DFT results

ScH in F-43m by r²SCAN+rVV10 => maximum local moment m<sub>max</sub> 0.04 Bohr magnetons, spontaneous magnetization 0.06 T, magnitude of the spin polarization at the Fermi level 74 %, E(lowest non-FM order) − E(FM) 6 meV per magnetic atom
UWB<sub>4</sub> in Cmmm by DFT-r2SCAN => maximum local moment m<sub>max</sub> 1.58 Bohr magnetons, spontaneous magnetization 0.00 T, magnitude of the spin polarization at the Fermi level 0.0 %, E(lowest non-FM order) − E(FM) -25 meV per magnetic atom
double perovskite La<sub>2</sub>NiTiO<sub>6</sub> by DFT-r2SCAN => maximum local moment m<sub>max</sub> 1.63 Bohr magnetons, spontaneous magnetization 0.00 T, E(lowest non-FM order) − E(FM) -11 meV per magnetic atom; vs measured: ordered moment = 2.05 μB (for Ni, 1.5 K, neutron powder diffraction)
MnGeTe<sub>3</sub> in P-31m by DFT-r2SCAN => maximum local moment m<sub>max</sub> 4.18 Bohr magnetons, spontaneous magnetization 0.31 T, magnitude of the spin polarization at the Fermi level 100 %, E(lowest non-FM order) − E(FM) 31 meV per magnetic atom
Ba<sub>2</sub>MnSbO<sub>6</sub> in I4/mmm by DFT-PBE => maximum local moment m<sub>max</sub> 3.15 Bohr magnetons, spontaneous magnetization 0.34 T, magnitude of the spin polarization at the Fermi level 100 %, E(lowest non-FM order) − E(FM) 12 meV per magnetic atom
Sr<sub>3</sub>Co<sub>2</sub>O<sub>5</sub>Cl<sub>2</sub> in Fmmm by r²SCAN+U => maximum local moment m<sub>max</sub> 2.82 Bohr magnetons, spontaneous magnetization 0.00 T, E(lowest non-FM order) − E(FM) -192 meV per magnetic atom
GdScF<sub>6</sub> in Imma by DFT-PBE => maximum local moment m<sub>max</sub> 6.80 Bohr magnetons, spontaneous magnetization 0.00 T, E(lowest non-FM order) − E(FM) -1 meV per magnetic atom
TiRhGa in P63/mmc by r²SCAN+rVV10 => maximum local moment m<sub>max</sub> 0.32 Bohr magnetons, spontaneous magnetization 0.00 T, magnitude of the spin polarization at the Fermi level 0.0 %, E(lowest non-FM order) − E(FM) -11 meV per magnetic atom